1. a-Ca–Ti–La (68 at.% Ca, 20 at.% Ti and 12 at.% La): r2SCAN meta-GGA (remark: a learned potential made the glass; the alloy has partly unmixed; some cells are partly ordered) total density of states (TDOS) at EF 1.2 per eV per atom, bare electronic specific heat coefficient 3.5 ×10⁻⁴ k_B/K per atom
2. LiTi2O4 (space group #10): r2SCAN+U total density of states (TDOS) at EF 0.06 per eV per atom, bare Sommerfeld coefficient 1.05 mJ/(mol K²), D_calc 3.69 g cm⁻³; vs experimental value: LiTi2O4 (Fd-3m): Sommerfeld coefficient = 19.18 mJ/(mol K²) (from 8 to 20 K, from the heat capacity, on a polycrystal)
3. CuNiCoO4 (space group Imma): r2SCAN+U total density of states (TDOS) at EF 0.26 per eV per atom, bare Sommerfeld coefficient 4.27 mJ/(mol K²), D_calc 6.13 g cm⁻³
4. a-W–Ni–Nb–Mo (62 at.% W, 14 at.% Ni, 13 at.% Nb and 11 at.% Mo): r2SCAN meta-GGA (remark: a learned potential made the glass; some cells are partly ordered) total density of states (TDOS) at EF 0.78 per eV per atom, bare electronic specific heat coefficient 2.2 ×10⁻⁴ k_B/K per atom
5. NdYbS3 (space group #63): r2SCAN meta-GGA (remark: 4f levels left out) total density of states (TDOS) at EF 0.16 per eV per atom, bare Sommerfeld coefficient 1.85 mJ/(mol K²), D_calc 5.89 g cm⁻³, total magnetization excluding the 4f moments of neodymium 0.00 μB per formula unit, SOC-corrected formation energy -2.231 eV/atom
6. SmFeC2 (space group Amm2): r2SCAN meta-GGA total density of states (TDOS) at EF 0.02 per eV per atom, bare Sommerfeld coefficient 0.20 mJ/(mol K²), D_calc 7.30 g cm⁻³, net magnetic moment excluding 4f moments 0.00 μB per formula unit
7. Sm3Co3Ga (space group #63): r2SCAN meta-GGA total density of states (TDOS) at EF 0.67 per eV per atom, bare Sommerfeld coefficient 10.99 mJ/(mol K²), D_calc 8.24 g cm⁻³, net magnetic moment excluding 4f moments 0.00 μB per formula unit
8. Ho3Pt (space group Pnma): r2SCAN meta-GGA total density of states (TDOS) at EF 0.90 per eV per atom, bare Sommerfeld coefficient 8.52 mJ/(mol K²), D_calc 10.69 g cm⁻³, net magnetic moment excluding 4f moments 0.45 μB per formula unit, SOC-corrected formation energy -0.799 eV/atom
9. melt-quenched amorphous tungsten-silicon-nitrogen (60 at.% W, 20 at.% Si and 20 at.% N): r2SCAN meta-GGA (remark: a learned potential made the glass) total density of states (TDOS) at EF 0.43 per eV per atom, bare electronic specific heat coefficient 1.2 ×10⁻⁴ k_B/K per atom
10. a-Cu–Y–Al–Si (56 at.% Cu, 21 at.% Y, 8 at.% Al and 15 at.% Si): r2SCAN meta-GGA (remark: a learned potential made the glass) total density of states (TDOS) at EF 0.40 per eV per atom, bare electronic specific heat coefficient 1.13 ×10⁻⁴ k_B/K per atom
11. melt-quenched amorphous Zr–Cu–Mo–N (31 at.% Zr, 27 at.% Cu, 26 at.% Mo and 16 at.% N): r2SCAN meta-GGA (remark: a learned potential made the glass) total density of states (TDOS) at EF 0.59 per eV per atom, bare electronic specific heat coefficient 1.7 ×10⁻⁴ k_B/K per atom
12. CeSm5N6 (space group C2/m): r2SCAN meta-GGA total density of states (TDOS) at EF 0.24 per eV per atom, bare Sommerfeld coefficient 6.8 mJ/(mol K²), D_calc 8.43 g cm⁻³
13. MgZn2-type SmRe2: r2SCAN meta-GGA (remark: 4f levels left out) total density of states (TDOS) at EF 0.78 per eV per atom, bare Sommerfeld coefficient 5.49 mJ/(mol K²), D_calc 15.19 g cm⁻³, N(EF) including spin-orbit coupling 0.81 per eV per atom
14. Cu3MgCo4O12 (space group #204): r2SCAN+U total density of states (TDOS) at EF 0.36 per eV per atom, bare Sommerfeld coefficient 16.8 mJ/(mol K²), D_calc 6.11 g cm⁻³
15. a-W–Ni (74 at.% W and 26 at.% Ni): r2SCAN meta-GGA (remark: a learned potential made the glass) total density of states (TDOS) at EF 0.75 per eV per atom, bare electronic specific heat coefficient 2.2 ×10⁻⁴ k_B/K per atom
16. melt-quenched amorphous tantalum-silicon (60 at.% Ta and 40 at.% Si): r2SCAN meta-GGA (remark: a learned potential made the glass) total density of states (TDOS) at EF 0.47 per eV per atom, bare electronic specific heat coefficient 1.3 ×10⁻⁴ k_B/K per atom
17. a-W–Al–Zr (58 at.% W, 21 at.% Al and 21 at.% Zr): r2SCAN meta-GGA (remark: a learned potential made the glass) total density of states (TDOS) at EF 0.66 per eV per atom, bare electronic specific heat coefficient 1.8 ×10⁻⁴ k_B/K per atom
18. SmCo4B (space group #191): r2SCAN meta-GGA total density of states (TDOS) at EF 0.53 per eV per atom, bare Sommerfeld coefficient 7.50 mJ/(mol K²), D_calc 8.76 g cm⁻³, net magnetic moment excluding 4f moments 4.4 μB per formula unit
19. FrPaZrTe5 (space group #51): r2SCAN+rVV10 total density of states (TDOS) at EF 0.19 per eV per atom, bare Sommerfeld coefficient 3.52 mJ/(mol K²), D_calc 6.97 g cm⁻³, SOC-corrected formation energy -1.115 eV/atom
20. a-Ni–Pt–B (61 at.% Ni, 22 at.% Pt and 17 at.% B): r2SCAN meta-GGA (remark: a learned potential made the glass) total density of states (TDOS) at EF 1.1 per eV per atom, bare electronic specific heat coefficient 3.1 ×10⁻⁴ k_B/K per atom
21. amorphous Zr75Mo25: r2SCAN meta-GGA (remark: a learned potential made the glass) total density of states (TDOS) at EF 1.1 per eV per atom, bare electronic specific heat coefficient 3.0 ×10⁻⁴ k_B/K per atom
22. Sm3Co2Ge3 (space group #63): r2SCAN meta-GGA total density of states (TDOS) at EF 0.33 per eV per atom, bare Sommerfeld coefficient 6.24 mJ/(mol K²), D_calc 8.12 g cm⁻³, net magnetic moment excluding 4f moments 0.00 μB per formula unit
23. amorphous W50Ir40Ta10: r2SCAN meta-GGA (remark: a learned potential made the glass) total density of states (TDOS) at EF 0.66 per eV per atom, bare electronic specific heat coefficient 1.9 ×10⁻⁴ k_B/K per atom
24. a-Ni–W–B–P (42 at.% Ni, 35 at.% W, 15 at.% B and 8 at.% P): r2SCAN meta-GGA (remark: a learned potential made the glass) total density of states (TDOS) at EF 0.61 per eV per atom, bare electronic specific heat coefficient 1.7 ×10⁻⁴ k_B/K per atom
25. a-Zr–Pt–P (50 at.% Zr, 35 at.% Pt and 15 at.% P): r2SCAN meta-GGA (remark: a learned potential made the glass) total density of states (TDOS) at EF 0.64 per eV per atom, bare electronic specific heat coefficient 1.8 ×10⁻⁴ k_B/K per atom
26. amorphous Zr66.7Ni33.3: r2SCAN meta-GGA (remark: a learned potential made the glass) total density of states (TDOS) at EF 0.96 per eV per atom, bare electronic specific heat coefficient 2.8 ×10⁻⁴ k_B/K per atom
27. amorphous tantalum-yttrium (50 at.% Ta and 50 at.% Y): r2SCAN meta-GGA (remark: a learned potential made the glass) total density of states (TDOS) at EF 1.1 per eV per atom, bare electronic specific heat coefficient 3.1 ×10⁻⁴ k_B/K per atom
28. a-W–Si–B (70 at.% W, 13 at.% Si and 17 at.% B): r2SCAN meta-GGA (remark: a learned potential made the glass) total density of states (TDOS) at EF 0.49 per eV per atom, bare electronic specific heat coefficient 1.4 ×10⁻⁴ k_B/K per atom
29. a-Zr–Ti–Si (56 at.% Zr, 33 at.% Ti and 11 at.% Si): r2SCAN meta-GGA (remark: a learned potential made the glass) total density of states (TDOS) at EF 1.1 per eV per atom, bare electronic specific heat coefficient 3.1 ×10⁻⁴ k_B/K per atom
30. a-Mo–B (62 at.% Mo and 38 at.% B): r2SCAN meta-GGA (remark: a learned potential made the glass) total density of states (TDOS) at EF 0.49 per eV per atom, bare electronic specific heat coefficient 1.4 ×10⁻⁴ k_B/K per atom
31. amorphous Zr72Ti18N10: r2SCAN meta-GGA (remark: a learned potential made the glass; some cells are partly ordered) total density of states (TDOS) at EF 1 per eV per atom, bare electronic specific heat coefficient 2.9 ×10⁻⁴ k_B/K per atom
32. amorphous W51Y20Pd17Al12: r2SCAN meta-GGA (remark: a learned potential made the glass; the alloy has partly unmixed) total density of states (TDOS) at EF 0.65 per eV per atom, bare electronic specific heat coefficient 1.8 ×10⁻⁴ k_B/K per atom